According to r2SCAN, Be on Al's site in amorphous Al2O3 (mean over sites) (remark: the same calculation in HSE06 failed its lab check; a learned potential made the glass) has a transition level above valence band (0/-1) of 0.26 eV.

At the r2SCAN level, HfNiRhZn in I-4m2, No. 119 shows a plasma frequency of 4.89 eV, a rms Fermi velocity of 6.56 ×10⁵ m/s, a resistivity times mean free path of 13.7 ×10⁻¹⁶ Ω m², a lowest plasma frequency of 2.80 eV, a highest plasma frequency of 7.48 eV and a resistivity times mean free path along best axis of 5.83 ×10⁻¹⁶ Ω m².

According to r2SCAN, Au2Ba4Pt in C2/m, No. 12 has a permittivity at 633 nm (ε1) of -4.5 and a permittivity at 633 nm (ε2) of 6.7.

At the an estimate of Ce³⁺'s light (PBEsol ΔSCF and a learned potential's force constants) level, alpha-CaN2Si shows an estimated Stokes shift of Ce³⁺ of 0.64 eV and an estimated width of each of Ce³⁺'s two emission bands at 300 K of 318 meV.

At the r2SCAN level, Au8CuPt2 in C2/m, No. 12 shows a mean Bader basin volume (Pt) of 16.9 Å³, a mean Bader basin volume (Cu) of 11.4 Å³ and a mean Bader basin volume (Au) of 17.1 Å³.

According to r2SCAN+rVV10, AuF12P2Sb in P2_1/c, No. 14 has a volume of 15.2 Å³ per atom.

At the r2SCAN level, Zn2Sn3O8 in C2/m shows a mean electron mass of 0.27 electron masses.

According to r2SCAN+D3(BJ)-ATM, C6H8N2O2 in P2_1/c, No. 14 (under 1.5 GPa) has a theoretical band gap of 2.29 eV.